Simulation summary

Crystal & Space group & Case & Functional & Remark & Result & experiment \\
\hline
Zr2Rh5AlB2 & No. 127 & - & DFT (r2SCAN) & - & mean interband ε2 from 800 to 2500 nm 25 & - \\
Li3BN2 & No. 141 & - & DFT (r2SCAN) & - & calculated band gap 3.85 eV & - \\
BaSbO3 & No. 148 & on the lattice of BaBiO3 & SCAN & - & calculated band gap 1.09 eV & unstrained BaSbO3 (breathing-distorted cubic perovskite, Fm-3m): smallest direct gap = 2.54 eV (powder, 300 K, diffuse reflectance spectroscopy) \\
Hf2ZrSi & Cmcm & - & DFT (r2SCAN) & - & calculated band gap with spin-orbit coupling 0.00 eV & - \\
LaYCo2Sn2C & No. 8 & - & DFT (r2SCAN) & - & nearest neighbours (Co–C) 1.71 Å; nearest neighbours (Co–Sn) 2.51 Å; nearest neighbours (Y–C) 2.67 Å; nearest neighbours (La–C) 2.81 Å & - \\
wolframite-type GaTaO4 & - & +3% biaxial strain in the (001) plane, other dimensions held & DFT-PBEsol & - & calculated smallest direct gap 3.488 eV & - \\
Hf6C4As & No. 63 & neutral vacancy on the hafnium sublattice, site 4c at 0 0.15 0.25, Hf-rich & DFT (r2SCAN) & - & defect formation energy 3.68 eV & - \\
Na2InPuBr8 & No. 10 & - & r2SCAN+rVV10 & - & energy above hull 48 meV/atom; cohesive energy 3.24 eV/atom; density 4.64 g/cm³; formation energy with spin-orbit coupling -1.520 eV/atom & - \\
NaLi2AgI4 & I-42m & -3% uniaxial strain along [110] & DFT (r2SCAN) & - & energy relative to the unstrained cell 1.152 meV/atom; uniaxial stress, positive in tension -0.348 GPa & - \\
Pr3Au3Sb4 & No. 220 & - & r2SCAN+rVV10 & - & bulk over shear modulus 1.93; longitudinal sound speed 3.85 km/s; transverse sound speed 2.13 km/s; mean sound speed 2.37 km/s; Debye temperature 240 K; minimum lattice thermal conductivity 0.52 W/(m K) & - \\
FePSe & No. 14 & at 300 K & DFT (r2SCAN) & - & frequency below which heat is carried in 100 nm grains (50%) 133 cm-1; frequency below which heat is carried in 100 nm grains (90%) 272 cm-1 & - \\
GeSb2Te4 & No. 160 & - & r2SCAN+rVV10 shifted to the HSE06 gap & - & refractive index at 589 nm (across c) 4.72; refractive index at 589 nm (along c) 6.35 & GeSb2Te4 (amorphous): refractive index = 4.1 (film, at 650 nm) \\
Y4RuAu & C2/c & - & DFT (r2SCAN) & - & plasma frequency 2.17 eV; rms Fermi velocity 2.33 ×10⁵ m/s; resistivity times mean free path 26.2 ×10⁻¹⁶ Ω m²; lowest plasma frequency 2.01 eV; highest plasma frequency 2.40 eV; resistivity times mean free path along best axis 21.3 ×10⁻¹⁶ Ω m² & - \\
CaY5Te6 & No. 12 & - & r2SCAN+rVV10 & - & electrons per atom (filled shells, Y 4d) 2.3; electrons per atom (filled shells, Te 5s) 1.6; band centre from the Fermi level (filled shells, Te 5s) -12.92 eV; electrons per atom (filled shells, Te 5p) 4.6; band centre from the Fermi level (filled shells, Te 5p) -4.59 eV & - \\
amorphous SiN1.333 & - & chromium replacing silicon & hybrid DFT (HSE06) & this method failed its lab check in oxides; a learned potential made the glass & standard deviation over sites of the transition level above valence band (0/-1) 0.54 eV; standard deviation over sites of the transition level above valence band (-1/-2) 0.22 eV & - \\
Rb2WCl6 & No. 12 & - & r2SCAN+U+rVV10 & - & electron density of states mass 4.4 m_e; effective density of conduction states at 300 K 2.3e+20 per cm³; distance to the next conduction band of its spin 0.91 eV; hole mass 4.7 m_e; hole density of states mass 4.3 m_e; effective density of valence states at 300 K 2.3e+20 per cm³ & - \\